## Sc₁₀Ge₃As₃ [P6̄2m]
r²SCAN results
C11: 203 GPa
C12: 62.3 GPa
C13: 40.5 GPa
C33: 156 GPa
C44: 65.1 GPa

## Cu₂CdSnSeS₃ [Cm], at T = 300 K
r²SCAN results
lattice thermal conductivity along the a axis: 5.9 W m-1 K-1
b-axis lattice thermal conductivity: 5.2 W m-1 K-1
c-axis lattice thermal conductivity: 5.2 W m-1 K-1

## LiCd₂AlTe₄ [I4̄]
r²SCAN+rVV10 shifted to the HSE06 gap results
ordinary index n_o at 589 nm (E ⊥ c): 2.81
refractive index for 589 nm light polarised parallel to the c-axis: 2.78

## orthorhombic GeS [Pnma]
B3LYP results
static dielectric constant: 10
experimental value: static permittivity = 25.1 (along c)

## FeCrTe₄ [P2/m]
r²SCAN+rVV10 results
N_3d(E_F) of Fe in states/(eV·Fe atom): 0.52
N_3d(E_F) of Cr in states/(eV·Cr atom): 0.19
N_5s(E_F) of Te in states/(eV·Te atom): 0.006
N_5p(E_F) of Te in states/(eV·Te atom): 0.39

## RuRh₂Al₈ [Immm]
r²SCAN results
free-carrier plasma frequency: 3.63 eV
Fermi-surface rms average of v_F: 5.31 ×10⁵ m/s
ρλ: 21.4 ×10⁻¹⁶ Ω m²
smallest intraband plasma frequency: 2.96 eV
plasma frequency along the direction where it is highest: 4.27 eV
ρλ along the most favorable axis: 18.0 ×10⁻¹⁶ Ω m²

## TaV₂PtN [P4/mmm]
r²SCAN results
modulus of the V atomic spin moment with SO coupling: 1.20 Bohr magnetons

## β-K2SO4-type Ba₂SiO₄, substitutional C impurity at the O site (C_O), direct coordinates 0.49 0.25 0.58, Wyckoff symbol 4c
HSE06 results
zero-phonon transition energy for electron capture by the q = +1 defect: 3.54 eV
classical CC-diagram barrier to nonradiative electron trapping by a defect of charge +1: 0.00 eV

## VW₂ [I4/mmm], under +4.5% shear between [001] and [110]
r²SCAN results
average nearest-neighbor distance: 2.617 Å
shortest center-to-vertex distance in the V coordination polyhedron: 2.617 Å
maximum first-shell V–neighbour separation r_max: 2.735 Å

## MnScF5 [C2/c]
r²SCAN+U results
energy above the convex hull: 42 meV/atom
density: 3.26 g/cm³

## BiZnO₂F [P4mm], hole-type charge carriers
r²SCAN with spin–orbit coupling results
Seebeck coefficient α for a doping density of 1e+18/cm³ at 900 K: 706 uV/K
Seebeck coefficient α for a doping density of 1e+19/cm³ at 900 K: 512 uV/K
Seebeck coefficient α for a doping density of 1e+20/cm³ at 900 K: 314 uV/K
Seebeck coefficient α for a doping density of 1e+21/cm³ at 900 K: 123 uV/K

## film of Im3̄m Nb (111) on P6₃/mmc Ru (0001)
r²SCAN+rVV10 results
ideal work of separation: 4.60 J/m^2
shortest interatomic distance across the interface: 2.50 Å
interfacial contact potential: -1.24 eV

## HfZrTiS₃Se₃ [Cm]
TASK results
lowest photon energy hν with α ≥ 10 μm⁻¹: 1.654 eV
reflectivity R(λ = 589 nm): 37.35 %
refractive index at 589 nm: 3.793
extinction coefficient at 589 nm: 1.115
refractive index at 193 nm: 2.102
extinction coefficient at 193 nm: 1.609

## YPdSi2 [R-3m]
vdW-DF3-opt1 results
heat of formation: -0.8 eV per atom

## vertical PtSSe/ZrSe₂ heterostructure of monolayers
r²SCAN+rVV10 with HSE06 band edges results
CBM of PtSSe relative to ZrSe₂: 0.964 eV

## Sc4In2O9 [P-3c1], (01-12) surface
r²SCAN results
γ_surf: 1.3 J/m^2

## VNb3CN3 [P3m1]
PBEsol results
remark: without LO-TO splitting
top zone-centre optical mode: 686 1/cm

## MgNi₂RuC [P4/mmm]
r²SCAN results
magnitude of the Ni quadrupole coupling constant: 18.2 MHz
highest nuclear quadrupole resonance frequency of nickel: 9.59 MHz
principal EFG component V_zz at the Ru site: -6.60 ×10²¹ V/m²
EFG asymmetry parameter η at the Ru site: 0.00
magnitude of the Ru quadrupole coupling constant: 73.5 MHz
highest nuclear quadrupole resonance frequency of ruthenium: 22.0 MHz

## film of P4/mmm TiAl (101) on P2₁/c Ag₂SiS₃ (001)
r²SCAN+rVV10 results
remark: this method failed a lab check: work of separation
ideal work of separation: 1.49 J/m^2

## BaCuSF [P4/nmm]
B3LYP results
calculated E_gap: 3.2 eV
experimental value: optical gap = 3.2 eV (at about 300 K)

## film of Cmc2₁ MoP₂ (010) on Im3̄m Ta (110)
r²SCAN+rVV10 results
ideal work of separation: 3.82 J/m^2
shortest interatomic distance across the interface: 2.41 Å
interfacial contact potential: 0.03 eV

## SrHfTeO₆ [P3̄1c], at T = 300 K
r²SCAN results
median mean free path of heat-carrying phonons: 33 nm
median heat-carrier speed: 2.4 km/s
median τ of heat-carrying phonons: 12 ps

## YMnNiC₂ [I4̄m2]
r²SCAN results
λ_dip (reflectance): 600 nm
reflectivity at the dip wavelength: 47 %

## B1 YN, substitutional Si impurity at the N site (Si_N)
r²SCAN with HSE06 band edges results
remark: further charges may be stable
unpaired electron count at charge +1: 2
unpaired electron count at charge 0: 1
unpaired electron count at charge -1: 0.00

## Mg₂P₂Se₆ [R3̄], substitutional I impurity at the Se site (I_Se)
DD-RSH-CAM results
(1+/0) donor level above the valence band: 1.86 eV
(1+/0) donor level below the conduction band: 1.58 eV
(0/1-) acceptor level above the valence band: 2.18 eV
(0/1-) acceptor level below the conduction band: 1.26 eV

## BaSr₂Hf₂O₇ [I4/mmm], hole-type charge carriers
HSE06 with spin–orbit coupling results
(S²σ/τ)_max at T = 600 K: 25 ×10¹⁰ W/(m K² s)
(S²σ/τ)_max at T = 900 K: 34 ×10¹⁰ W/(m K² s)

## 1T-PtSe₂ [P3̄m1], electron carriers
HSE06 with spin–orbit coupling results
(PF/τ)_max (300 K, abs(S) ≥ 100 μV/K): 28 ×10¹⁰ W/(m K² s)

## wurtzite AlN [P6₃mc], B–vacancy defect pair (B_Al–V_Al)
r²SCAN results
remark: B_Al–v_Al can rearrange into a lower defect
(1+/0) donor level above the valence band: 0.41 eV
(0/1-) acceptor level above the valence band: 1.49 eV
(1-/2-) double acceptor level above the valence band: 2.05 eV
(2-/3-) triple acceptor level above the valence band: 2.44 eV

## MgPtO₃ [R3c]
r²SCAN results
remark: signs depend on the cell's orientation
lattice-mediated part of the Pockels coefficient r33: -1.28 pm/V
lattice-mediated part of the Pockels coefficient r22: 0.02 pm/V
lattice-mediated part of the Pockels coefficient r51: -0.27 pm/V
lattice-mediated part of the Pockels coefficient r13: -1.01 pm/V

## YSc₃Mg₄ [P4/mmm]
r²SCAN results
ε_2 at 3 eV excluding the intraband (Drude) term: 7.8
ε_2 at 5 eV excluding the intraband (Drude) term: 7.0

## hcp Ba(0001) slab [P6₃/mmc], 14.2 Å thin film
r²SCAN+D3(BJ) results
vacuum work function: 2.3 eV
experimental value: Ba (Im-3m): work function = 2.48 eV (polycrystal, photoelectric)

## Sr2CoSi2O7 [P-421m]
r²SCAN+U and HSE06 results
effective e_33 along the optimum direction: 0.00 C/m²
longitudinal d_max: 0.1 pC/N
max. shear d coefficient: 1.9 pC/N
absolute value of the hydrostatic piezoelectric charge coefficient: 0.0 pC/N
maximum longitudinal g coefficient: 0.8 mV m/N
largest squared thickness coupling factor: 0.0 %